crystal	space group	case	experimental value	theory	remark	result
Ba2CaSb2	P-3m1	-	-	r2SCAN	-	ion-clamped dielectric constant 8.89
Zr3AlN	Cmcm	-	-	r2SCAN	-	mass density 5.97 g cm⁻³; formation energy with respect to competing phases -44 meV atom⁻¹; cohesive energy (E_coh) 6.19 eV atom⁻¹; N(EF) 0.51 per eV per atom
SnS grown in a hydrogen ambient (10^−2.5 bar, 400 °C, anion share 1) with Na at a doping level of 10^18.3 cm⁻³ and given a post-growth anneal at 275 °C	-	-	-	VASP (PBEsol)	hydrogen from H2 or its compound with the anion, whichever gives it the lower chemical potential; in holes, at the solubility limit	log10 of the doping limit per cubic centimeter 20.31
Sr2(CN2)Cl2	C2/m	-	-	at 0 K, the Pockels tensor	-	largest clamped electro-optic coefficient 0.00 pm/V; maximum clamped electro-optic figure of merit n³r/ε (ε along the field) 0.00 pm/V; maximum clamped electro-optic figure of merit n³r 0.00 pm/V
Mg16ZrAl12	I-43m	-	-	r2SCAN	-	V/N 19 Å³/atom
Nb3N2	R-3m	-	-	SevenNet-l3i5 (machine-learned potential)	without LO-TO splitting	highest-frequency Γ mode without LO–TO splitting 570 cm-1
Na2LiF3	Immm	-	-	PBEsol	-	arithmetic mean of the Voigt and Reuss shear moduli 33.90 GPa; E_Hill 84.32 GPa; highest Γ-point phonon frequency of the simulation cell 371.0 cm-1; Poisson's ratio (Voigt–Reuss–Hill average) 0.244; isotropic aggregate VP 6.016 km s⁻¹; transverse elastic wave velocity in the polycrystal 3.503 km s⁻¹
wurtzite AlP	P6_3mc	(11-20) face, 15.5 Å slab	-	PBE+rVV10L	-	surface electron affinity χ 3.8 eV
Te8S	C2	(100) face, 14.7 Å slab	-	PBE	doubtful: it includes the strain energy of another functional's geometry	surface energy per unit area 0.2 J/m2
TaTiC2	P4/nmm	2:2 superlattice	-	PBEsol	-	near-Fermi-level density of states (DOS, window half-width ≈ 0.4 eV) 0.260 states/eV per atom
silver subfluoride (Ag2F)	P-3m1	-	volume 14.56 Å³/atom (diffraction)	RPBE	-	V/N 17 Å³/atom
MgNiO2(OH)2	P2_1/c	-	-	r²SCAN+rVV10	-	calculated E_gap 0.9 eV
V2SCl2	R3m	-	-	HSE06	-	calculated Eg (direct) 3.68 eV; mass density 3.18 g cm⁻³
BaSrBiTaO6	P2_1	temperature: 300, carriers: holes, doping: 19	-	r2SCAN	-	ε∞ (AMSET input) 4.9; total (electronic + ionic) dielectric constant passed to AMSET 50.8; effective polar optical phonon energy 59 meV; P-wave modulus M as provided to AMSET 170 GPa
RbMn3O6	Cmcm	-	-	r2SCAN	-	maximum on-site magnetic moment 3.18 μ_B; μ0M 0.00 T; ferromagnetic stabilization energy relative to the lowest competing magnetic order -41 meV per magnetic atom
La2Pt3Zn14	R-3m	-	-	r2SCAN	-	mass density 9.39 g cm⁻³; cohesive energy (E_coh) 2.88 eV atom⁻¹; N(EF) 0.38 per eV per atom
KPCl6	R-3	-	-	r²SCAN+rVV10	-	E_f -1.2 eV atom⁻¹
Na2SnSe3	Cc	-	-	r²SCAN+rVV10	-	magnetic moment per atom 0.0 μB per atom
Na3YIn2O6	C2/m	temperature: 300, carriers: electrons, doping: 19	-	r2SCAN	-	ε∞ (AMSET input) 3.5; total (electronic + ionic) dielectric constant passed to AMSET 11.3; effective polar optical phonon energy 63 meV; P-wave modulus M as provided to AMSET 178 GPa
La2Se2S	P-3m1	-	-	PBEsol	doubtful: it relaxed to a cell whose proportions differ from the given one's by over 8%	E_f -2.0 eV atom⁻¹
BaPtBi	P6_3/mmc	wavelength: 633, thickness: 10	-	PBEsol	-	lowest plasma energy ħω_p over all polarisations 1.52 eV; width of the transparency window above the lowest plasmon 0.00 eV; optical reflectance for 633 nm light 50 %; plasmonic quality factor −ε1/ε2 at 633 nm 0.08; L* 73; a* value -2
MgNi8	Cmmm	-	-	r2SCAN	-	magnetic moment per atom 0.6 μB per atom
SrCaZr2O6	Pmc2_1	-	-	r2SCAN	-	mass density 5.03 g cm⁻³; formation energy with respect to competing phases 9 meV atom⁻¹; cohesive energy (E_coh) 6.81 eV atom⁻¹
K2TlCl3	Immm	-	-	DD-RSH-CAM with spin-orbit coupling	-	calculated E_gap 5.9 eV